We ran r2SCAN+rVV10 on ZrP2S8 (P-4n2, No. 118) and found that its conduction-band effective mass is 2.40 m₀.
We ran r2SCAN+rVV10 on Pa2NaRb3Te6 (C2/m, No. 12) and found that its conduction-band effective mass is 19.00 m₀.
When CaSrGe2O6 (Pmma, No. 51) (m/n superlattice, m = 2, n = 2) is calculated with DFT-HSE06, the conduction-band effective mass is 0.22 m₀.
We ran DFT-HSE06 on Sc4In3N7 (R-3m) and found that its conduction-band effective mass is 0.43 m₀.
When ScGaO3 (R3m, No. 160) is calculated with rev-vdW-DF2, the conduction-band effective mass is 0.27 m₀.
We ran r2SCAN+rVV10 on AuCeKS3 (Cmcm, No. 63) and found that its conduction-band effective mass is 41.00 m₀.
When AlRbS2 (C2/c, No. 15) is calculated with PBEsol+D3(BJ)+SOC, the conduction-band effective mass is 0.32 m₀.
When MoSe2 (1H monolayer, P63/mmc) is measured, the electron mass is 0.8 m_e (monolayer, temperature dependence of Shubnikov-de Haas oscillation amplitude). We ran LAK on 3R-molybdenum(IV) selenide (R3m, No. 160) (uniaxial strain ε = +2% along [0001]) and found that its conduction-band effective mass is 0.59 m₀.
We ran r2SCAN+rVV10 on C12H9Cl4N2O2 (P-1, No. 2) and found that its conduction-band effective mass is 10.00 m₀.
When Sc2BaS4 (Cmcm, No. 63) is calculated with DFT-r2SCAN, the conduction-band effective mass is 0.56 m₀.
We ran r2SCAN+rVV10 on C14H14BrNO5 (P21, No. 4) and found that its conduction-band effective mass is 19.00 m₀.
When HfNb3O6 (R-3) is calculated with mTASK, the conduction-band effective mass is 2.70 m₀.
When C24H28B2CaN16O2 (P-1) is calculated with r2SCAN+rVV10, the conduction-band effective mass is 5.70 m₀.
When HgZn3Te4 (I-42m) is calculated with DFT-PBEsol, the conduction-band effective mass is 0.05 m₀.
We ran DFT-r2SCAN on cesium yttrium diphosphate (CsYP2O7) (P21/c, No. 14) and found that its conduction-band effective mass is 0.52 m₀.
When C14H16F2O2 (P-1, No. 2) is calculated with r2SCAN+rVV10, the conduction-band effective mass is 5.30 m₀.